DFT results

| formula | symmetry | system | functional | result | observed |
|---|---|---|---|---|---|
| Cu3Sn with Ni substituted for 3 of the 30 Cu atoms and Zn for 2 of the 10 Sn atoms | - | - | DFT (r2SCAN) | volume change on forming from the elements -8.87 %; heat of formation -0.0271 eV/atom; energy above competing phases 0.037 eV/atom | - |
| CrMnP2 | No. 31 | - | DFT (r2SCAN) | energy above hull 13 meV/atom; cohesive energy 3.92 eV/atom; states at Fermi level 0.25 per eV per atom; unenhanced Sommerfeld coefficient 2.36 mJ/(mol K²); density 5.03 g/cm³ | - |
| BaLa5Se6 | No. 12 | - | r2SCAN+rVV10 | energy above hull 28 meV/atom; cohesive energy 5.56 eV/atom; states at Fermi level 0.54 per eV per atom; unenhanced Sommerfeld coefficient 15.4 mJ/(mol K²); density 6.21 g/cm³ | - |
| Ir3Te4Se2 | C2/m | - | DFT (r2SCAN) | energy above hull 69 meV/atom; cohesive energy 4.25 eV/atom; states at Fermi level 0.39 per eV per atom; unenhanced Sommerfeld coefficient 8.19 mJ/(mol K²); density 10.1 g/cm³; formation energy with spin-orbit coupling -0.290 eV/atom | - |
| V12Zn3Ga | No. 47 | - | DFT (r2SCAN) | cohesive energy 4.03 eV/atom; states at Fermi level 1.00 per eV per atom; unenhanced Sommerfeld coefficient 37.6 mJ/(mol K²); density 6.65 g/cm³ | - |
| Y2NiAl4Ge2 | No. 139 | - | PBEsol+DMFT | electronic heat capacity coefficient γ 8.685 mJ/(mol K²) | - |
| Nb2Ru5Si | No. 55 | - | DFT (r2SCAN) | energy above hull 0.0 meV/atom; cohesive energy 6.57 eV/atom; states at Fermi level 0.54 per eV per atom; unenhanced Sommerfeld coefficient 10.08 mJ/(mol K²); density 10.47 g/cm³ | - |
| Ca3Al3NbSi2O14 | No. 150 | - | DFT (r2SCAN) | vibrational entropy (50 K) 21 J/(mol K); vibrational entropy (100 K) 87 J/(mol K); vibrational entropy (200 K) 244 J/(mol K); vibrational entropy (298 K) 382 J/(mol K); vibrational entropy (600 K) 702 J/(mol K); vibrational entropy (1000 K) 973 J/(mol K) | - |
| Co2Ni3Pt3Al4 | No. 6 | 1 + 1 superlattice | PBEsol+DMFT | electronic heat capacity coefficient γ 36.10 mJ/(mol K²) | - |
| LaNiAg2 | No. 63 | - | DFT (r2SCAN) | energy above hull 55 meV/atom; cohesive energy 3.79 eV/atom; states at Fermi level 0.49 per eV per atom; unenhanced Sommerfeld coefficient 4.60 mJ/(mol K²); density 8.58 g/cm³ | - |
| vanadium(V) fluoride (VF5) | No. 19 | - | r2SCAN+rVV10 | vibrational entropy (50 K) 15.6 J/(mol K); vibrational entropy (100 K) 44.4 J/(mol K); vibrational entropy (200 K) 97.8 J/(mol K); vibrational entropy (298 K) 140.4 J/(mol K); vibrational entropy (600 K) 230.4 J/(mol K); vibrational entropy (1000 K) 303.0 J/(mol K) | - |
| Nb5AlSn2 | No. 140 | - | DFT (r2SCAN) | energy above hull 0.0 meV/atom; cohesive energy 5.57 eV/atom; states at Fermi level 0.57 per eV per atom; unenhanced Sommerfeld coefficient 10.64 mJ/(mol K²); density 8.19 g/cm³; formation energy with spin-orbit coupling -0.291 eV/atom | - |
| AgRhF5 | C2/c | - | DFT (r2SCAN) | energy above hull 7 meV/atom; cohesive energy 3.42 eV/atom; states at Fermi level 0.31 per eV per atom; unenhanced Sommerfeld coefficient 5.11 mJ/(mol K²); density 5.20 g/cm³ | - |
| V2Mn3Al | No. 123 | - | PBEsol+DMFT | electronic heat capacity coefficient γ 38.346 mJ/(mol K²) | - |
| YO2 | P-1 | - | DFT (r2SCAN) | isochoric heat capacity (50 K) 9.0 J/(mol K); isochoric heat capacity (100 K) 26.1 J/(mol K); isochoric heat capacity (200 K) 49.5 J/(mol K); isochoric heat capacity (298 K) 60.0 J/(mol K); isochoric heat capacity (600 K) 69.9 J/(mol K); isochoric heat capacity (1000 K) 72.9 J/(mol K) | - |
| Sr2AuZn4Si3 | No. 115 | - | DFT (r2SCAN) | energy above hull 77 meV/atom; cohesive energy 3.07 eV/atom; states at Fermi level 0.27 per eV per atom; unenhanced Sommerfeld coefficient 6.3 mJ/(mol K²); density 6.17 g/cm³; formation energy with spin-orbit coupling -0.380 eV/atom | - |
| V2CrNi | No. 123 | - | DFT (r2SCAN) | energy above hull 81 meV/atom; cohesive energy 4.43 eV/atom; states at Fermi level 0.57 per eV per atom; unenhanced Sommerfeld coefficient 5.40 mJ/(mol K²); density 7.14 g/cm³ | - |
| BaCr2RuO6 | C2/m | - | PET-OMat, harmonic, at constant volume, on a structure that the potential relaxed and DFT didn't | harmonic heat capacity at 298 K by a learned potential 197 J/(mol K) | - |
| ThMn12-type titanium dodecaberyllide (TiBe12) | - | - | DFT (r2SCAN) | energy above hull 0.0 meV/atom; cohesive energy 4.02 eV/atom; states at Fermi level 0.22 per eV per atom; unenhanced Sommerfeld coefficient 6.6 mJ/(mol K²); density 2.33 g/cm³ | density = 2.29 g/cm³ (polycrystal, pressed sample, 100% dense) |
| ordered LaSe0.5S0.5 | No. 166 | - | r2SCAN+rVV10 | energy above hull 0.0 meV/atom; cohesive energy 5.93 eV/atom; states at Fermi level 0.49 per eV per atom; unenhanced Sommerfeld coefficient 2.28 mJ/(mol K²); density 6.05 g/cm³ | - |
| La2Rh4BiSb3 | No. 115 | - | DFT (r2SCAN) | energy above hull 16 meV/atom; cohesive energy 4.81 eV/atom; states at Fermi level 0.55 per eV per atom; unenhanced Sommerfeld coefficient 12.9 mJ/(mol K²); density 9.43 g/cm³; formation energy with spin-orbit coupling -0.837 eV/atom | - |
| Ca3Ga2Ge4 | No. 12 | - | DFT (r2SCAN) | energy above hull 50 meV/atom; cohesive energy 3.60 eV/atom; states at Fermi level 0.08 per eV per atom; unenhanced Sommerfeld coefficient 1.62 mJ/(mol K²); density 4.58 g/cm³ | - |
| AlB2-type titanium diboride (TiB2) | No. 191 | - | PBEsol+DMFT | electronic heat capacity coefficient γ 1.146 mJ/(mol K²) | Sommerfeld coefficient = 1.08 mJ/(mol K²) |
| La3IrPt2 | C2/m | - | DFT (r2SCAN) | energy above hull 11 meV/atom; cohesive energy 6.16 eV/atom; states at Fermi level 0.55 per eV per atom; unenhanced Sommerfeld coefficient 7.80 mJ/(mol K²); density 10.58 g/cm³; formation energy with spin-orbit coupling -1.073 eV/atom | - |
| BaPdZnGa | No. 160 | - | DFT (r2SCAN) | energy above hull 40 meV/atom; cohesive energy 3.16 eV/atom; states at Fermi level 0.46 per eV per atom; unenhanced Sommerfeld coefficient 4.36 mJ/(mol K²); density 6.40 g/cm³ | - |
| RhAgCu5Al | Pmm2 | - | PBEsol+DMFT | electronic heat capacity coefficient γ 7.888 mJ/(mol K²) | - |
| beta-distrontium silicate (Sr2SiO4) | No. 14 | - | DFT (r2SCAN) | density at 300 K 4.47 g/cm³; static bulk modulus 91 GPa; bulk modulus at 0 K 89 GPa; bulk modulus at 300 K 86 GPa; heat capacity at constant pressure at 300 K 133.0 J/(mol K); specific heat at 300 K 0.497 J/(g K) | heat capacity = 134.3 J/(mol K) (298.15 K, evaluated compilation); Sr2SiO4 (phase not stated): density = 4.5 g/cm³ |
| Co2Zn2Ge | No. 164 | -2.4% uniaxial strain along [11-20] | PBEsol+DMFT | electronic heat capacity coefficient γ 8.375 mJ/(mol K²) | - |
| SrPdGa2 | No. 166 | - | DFT (r2SCAN) | energy above hull 83 meV/atom; cohesive energy 3.52 eV/atom; states at Fermi level 0.54 per eV per atom; unenhanced Sommerfeld coefficient 5.12 mJ/(mol K²); density 6.13 g/cm³ | - |
| BaMgBiF | No. 129 | - | DFT-PBEsol | lowest optical phonon at the zone centre (negative if imaginary) 58.87 cm⁻¹; mean linear thermal expansion coefficient at 300 K 17.58 10⁻⁶/K; mean Grüneisen parameter at 300 K 1.343; heat capacity at constant pressure at 300 K 97.20 J/(mol K); entropy at 298.15 K 156.56 J/(mol K) | - |
| Ti2Ni2Cu2GaAl | No. 115 | - | DFT (r2SCAN) | energy above hull 3 meV/atom; cohesive energy 4.58 eV/atom; states at Fermi level 0.43 per eV per atom; unenhanced Sommerfeld coefficient 8.08 mJ/(mol K²); density 7.06 g/cm³ | - |
| CrB4 | Pnnm | - | DFT (r2SCAN) | energy above hull 0.0 meV/atom; cohesive energy 5.92 eV/atom; states at Fermi level 0.07 per eV per atom; unenhanced Sommerfeld coefficient 0.85 mJ/(mol K²); density 4.34 g/cm³ | density = 4.25 g/cm³ (orthorhombic) |